C5H4FO (P1, 44 atoms per cell, 180 K, diffraction) by measurement -> volume of the conventional unit cell 429 Å³
InN (zincblende, F-43m, Z = 4, 298 K) by measurement -> volume of the conventional unit cell 125 Å³
CoCl2 (C19, R-3m, hexagonal axes, Z = 3) by measurement -> volume of the conventional unit cell 191 Å³
SrHBr (PbFCl type, P4/nmm, 6 atoms per cell) by measurement -> volume of the conventional unit cell 132 Å³
Sr5As3H (P63/mcm, 18 atoms per cell) by measurement -> volume of the conventional unit cell 503 Å³
Pr3GePO9 (P21/c, Z = 4, diffraction) by measurement -> volume of the conventional unit cell 771 Å³
K3SbN3O9F3 (Cmc21, Z = 4, diffraction) by measurement -> volume of the conventional unit cell 1160 Å³
Fe3O4 (spinel, Fd-3m, Z = 8, 293 K) by measurement -> volume of the conventional unit cell 591 Å³
TbNiSb (F-43m, 12 atoms per cell, diffraction) by measurement -> volume of the conventional unit cell 253 Å³
Sr2Sb (I4/mmm, 12 atoms per cell, X-ray diffraction) by measurement -> volume of the conventional unit cell 435 Å³
Eu3In15Co2 (P4/mbm, 40 atoms per cell, 293 K, diffraction) by measurement -> volume of the conventional unit cell 961 Å³
KSb (P21/c, Z = 8, diffraction) by measurement -> volume of the conventional unit cell 598 Å³
GaCuO2 (Pna21, 16 atoms per cell, 293 K, diffraction) by measurement -> volume of the conventional unit cell 190 Å³
H4C2SeSO (P212121, 72 atoms per cell, 213 K, diffraction) by measurement -> volume of the conventional unit cell 877 Å³
YZn (Pm-3m, 2 atoms per cell, diffraction) by measurement -> volume of the conventional unit cell 46 Å³
TbTe (NaCl type, Fm-3m, 8 atoms per cell) by measurement -> volume of the conventional unit cell 227 Å³
C20H12FeN8Pt (P-1, 42 atoms per cell, 200 K, diffraction) by measurement -> volume of the conventional unit cell 473 Å³
Cu3BPd3 (Fd-3m, Z = 16, single crystal, single-crystal X-ray diffraction) by measurement -> volume of the conventional unit cell 1380 Å³
C10H10AuN2S8 (P-1, Z = 2, 150 K, diffraction) by measurement -> volume of the conventional unit cell 825 Å³
H6C5Br2N2 (Cmce, 120 atoms per cell, 293 K, diffraction) by measurement -> volume of the conventional unit cell 1560 Å³
Pd2ZrIn (L2_1 Heusler, Fm-3m, Z = 4, polycrystal, powder XRD) by measurement -> volume of the conventional unit cell 279 Å³
WS2 (rhombohedral, R3m, hexagonal axes, 9 atoms per cell) by measurement -> volume of the conventional unit cell 160 Å³
RbYbP4O12 (P21/c, 72 atoms per cell, 296 K, diffraction) by measurement -> volume of the conventional unit cell 942 Å³
Y2Fe14B (tetragonal R2Fe14B, P42/mnm, Z = 4) by measurement -> volume of the conventional unit cell 926 Å³
Li2CoSnS4 (Pc, Z = 2, 296 K, diffraction) by measurement -> volume of the conventional unit cell 338 Å³
CaAl2Ga2 (I4/mmm, Z = 2, diffraction) by measurement -> volume of the conventional unit cell 202 Å³
CdTe (cubic, F-43m, Z = 4) by measurement -> volume of the conventional unit cell 272 Å³
KMgF3 (perovskite, Pm-3m, 5 atoms per cell, cubic or pseudocubic perovskite cell) by measurement -> volume of the conventional unit cell 63 Å³
CeCoSi (PbFCl type, P4/nmm, 6 atoms per cell, single crystal) by measurement -> volume of the conventional unit cell 113 Å³
Ag2PdS (Cmcm, Z = 4, powder X-ray diffraction) by measurement -> volume of the conventional unit cell 272 Å³
HgI2 (Cmc21, Z = 4) by measurement -> volume of the conventional unit cell 489 Å³
Y (β, bcc, Im-3m, 2 atoms per cell, high-temperature phase, above 1479 C) by measurement -> volume of the conventional unit cell 68 Å³